Simulation summary

Ca2PtIrN2 (Pmmm) was studied in DFT (r2SCAN), where its nearest-neighbour bond length d(Ir–N) equals 1.86 Å, its nearest-neighbour bond length d(Pt–N) equals 1.89 Å and its nearest-neighbour bond length d(Ca–N) equals 2.59 Å.
monoclinic HfO2 (P21/c) was studied in hybrid DFT (HSE06), where its calculated smallest direct band-gap energy E_g,dir equals 5.77 eV. When HfO2 (P21/c) is measured, the smallest direct gap is 5.61 eV (monoclinic, powder, 300 K, diffuse reflectance).
Within DFT (r2SCAN), Rb4YPu3O12 (I4/mmm) is found to have a m_h (∥ ab) of 9.6 m_e and a hole effective mass along c of 1.6 m_e.
Within DFT (r2SCAN), BaLaCu2O6 (Fm-3m) is found to have an energy width ΔE of the transparent range above the lowest plasmon resonance of 1.14 eV, a spectral bandwidth of optical hyperbolicity of 0.00 eV, a C*_ab of 2, a lightness index L* of 82, a CIELAB a* of -1 and a CIELAB b* of -1.
CoNi15Zn4 (P4/mmm) was studied in DFT (r2SCAN), where its magnetisation μ_0M equals 0.54 T and its P(E_F) equals -55 %.
CrB2 (chromium diboride) (P63/mmc) was studied in DFT (r2SCAN), where its average on-site IFC (Cr) equals 326 N/m and its average on-site IFC (B) equals 309 N/m.
Mg3(BO3)2 (R-3c) was studied in DFT (r2SCAN), where its band gap pressure coefficient equals 72.9 meV/GPa, its calculated derivative of the band gap with respect to ln V equals -7.45 eV, its calculated slope of the minimum direct gap vs. ln(V/V_0) equals -7.45 eV and its bulk modulus −V(∂P/∂V) equals 102 GPa.
Within DFT (r2SCAN), CaMg2Cu9 (R-3m) is found to have a bare intraband plasma frequency ħω_p of 5.60 eV, a lowest principal unscreened plasma frequency of 4.88 eV, a lowest plasmon energy of 8.83 eV, a plasmonic figure of merit −ε′/ε″ at 633 nm of 1.6, a total solar absorptance of an opaque surface of 21 % and a daylight transmittance of a 10 nm film of 38 %.
MgIrF6 (R-3) was studied in DFT (r2SCAN), where its K_0 equals 32 GPa.
Within r2SCAN shifted to the HSE06 gap, GeRuSe (Pmn21) is found to have a refractive index for 589 nm light polarised parallel to the a-axis of 4.85, a refractive index n along [010] at λ = 589 nm of 5.03 and a n_c(589 nm) of 5.62.
ZnAl2Se4 (zinc aluminum selenide) (R-3m) (+3% biaxial strain in (0001), no Poisson relaxation) was studied in r2SCAN+D4, where its conduction-band effective mass equals 0.19 m_e.
BaAl2Zn2 (I4/mmm) was studied in DFT (PBEsol), where its density of states within about 0.2 eV of the Fermi energy equals 0.427 states/eV per atom, its Voigt–Reuss–Hill shear modulus equals 37.33 GPa, its VRH Young's modulus equals 91.64 GPa, its C11 equals 108.4 GPa, its C12 equals 15.92 GPa and its C13 equals 42.51 GPa.
A tantalum-on-scandium antisite in double perovskite Ba2ScTaO6 (Fm-3m) was studied in r2SCAN with HSE06 band edges, where its no-phonon line energy for hole trapping by the defect in charge state +1 equals 4.44 eV.
Ba3Ta2CrO9 (P-3m1) was studied in OFR2, where its density of states within about 0.4 eV of the Fermi energy equals 0.144 states/eV per atom, its spin polarization near E_F equals -70.84 % and its largest on-site spin moment equals 2.366 μ_B.
Within DFT (r2SCAN), VRhAu (Cmcm) is found to have a volume of 15 Å³ per atom.
Within DFT (r2SCAN), a complex of a carbon dopant on a nitrogen site and a sulfur dopant on a nitrogen site in c-boron nitride is found to have a pair binding energy for (C_N–S_N)^+1 formed from C_N^0 + S_N^+1 (> 0 is attractive) of 0.50 eV and a pair binding energy for (C_N–S_N)^0 formed from C_N^-1 + S_N^+1 (> 0 is attractive) of 0.90 eV.
Within GFN1-xTB (tight binding), RuCu7 (Fm-3m) is found to have a lowest zone-centre optic mode frequency (negative when imaginary) of 69.11 cm-1.
Within HSE06+D3(BJ), AlTe (aluminium monotelluride) (R-3m) is found to have a calculated VBM–CBM gap of 1.6 eV.
CrIrTe (Cmcm) was studied in r2SCAN+rVV10, where its basal spacing of the crystal equals 8.41 Å and its closest interlayer contact distance equals 3.98 Å.
Sr2Au6In (Fm-3m) (at 1 GPa) was studied in r2SCAN-L, where its calculated VBM–CBM gap equals 0.0 eV.
Within DFT (r2SCAN), Ti2Co3Ga2 (R-3m) is found to have a magnetization M of 0.0 μB/atom.
Within SevenNet-0 (machine-learned potential), SrCoSb (P63/mmc) is found to have a lowest zone-centre optic mode frequency (negative when imaginary) of 53.24 cm-1.
Within HSE06 with spin–orbit coupling, holes in the valence band of KCdCl3 (potassium trichlorocadmate) (Pnma) is found to have a thermopower S with 1e+18 carriers/cm³ at 600 K of 801 μV/K, a thermopower S with 1e+19 carriers/cm³ at 600 K of 603 μV/K, a thermopower S with 1e+20 carriers/cm³ at 600 K of 405 μV/K and a thermopower S with 1e+21 carriers/cm³ at 600 K of 209 μV/K.
Within DFT (r2SCAN), CuGaTeSe (Cc) is found to have a temperature derivative of the valence band maximum energy at 300 K without thermal expansion of -0.03 meV/K, a fixed-lattice zero-point renormalisation of the valence band edge of 5 meV and a fixed-lattice ΔE_VBM(300 K) of -4 meV.
LuNi2B2C (lutetium nickel borocarbide) (I4/mmm) (+0.5% uniaxial strain parallel to [001]) was studied in DFT (PBEsol), where its ρ_ab (phonon-limited, 300 K) equals 39.13 μΩ·cm, its c-axis electron-phonon resistivity at 300 K equals 39.62 μΩ·cm, its EPC constant λ equals 0.953 and its mean free path of electrons at 300 K equals 3.218 nm. Experiment gives unstrained LuNi2B2C (I4/mmm) a resistivity of 46.8 μΩ cm (single crystal, in the basal plane, 295 K, in-plane resistivity), a resistivity of 36 μΩ cm (single crystal, 300 K, dc transport) and an electron–phonon coupling constant of 1.14 (single crystal, by McMillan's formula, from Tc and the Debye temperature).
Within r2SCAN+rVV10, ordered Hf0.5Ti0.5N (P4/mmm) is found to have an elongation of the Wulff shape of 1.04, a flatness of the Wulff polyhedron of 1, an area-weighted mean surface energy from the Wulff construction of 1.908 J/m2, a formation energy of a 5 nm nanoparticle of -1.783 eV per atom and a Wulff shape sphericity Ψ of 0.82.
rock-salt scandium mononitride was studied in DFT (r2SCAN), where its average longitudinal optical (LO) phonon energy equals 81 meV.
Within HSE06+BSE, wurtzite BeO (P63mc) (+2% biaxial strain in the (10-10) plane, other dimensions held) is found to have an E_b^exc of the direct-exciton ground state of 0.636 eV, an excitation energy of the lowest-lying bright excitonic state of 8.470 eV and an index of refraction at 589 nm (excitons included) of 1.797. When unstrained BeO (hexagonal, P63mc) is measured, the refractive index is 1.72 (at 589 nm). When unstrained BeO (wurtzite, P63mc) is measured, the exciton binding energy is 175 meV.
Interstitial H next to interstitial H in theta-Al2O3 (C2/m) was studied in hybrid DFT (HSE06), where its metastable (−2/−1) level relative to the valence band maximum equals 3.59 eV and its metastable (−2/−1) level's depth below the conduction band minimum equals 2.98 eV.
Within DFT (r2SCAN), LaAgAuIn (F-43m) is found to have an average La Bader charge of 1.53 e, an average Ag Bader charge of -0.54 e, an average Au Bader charge of -1.10 e and an average In Bader charge of 0.10 e.
Ca2Cu2Ge (C2/c) was studied in DFT (r2SCAN), where its absorption cross section per unit volume of a small sphere in water from 400 to 700 nm equals 23 μm²/μm³ and its absorption cross section per unit volume of a small sphere in water from 700 to 1350 nm equals 5.4 μm²/μm³.
Ir4Co3Ru2 (Imm2) was studied in DFT (r2SCAN), where its density of states within about 0.4 eV of the Fermi energy equals 1.119 states/eV per atom.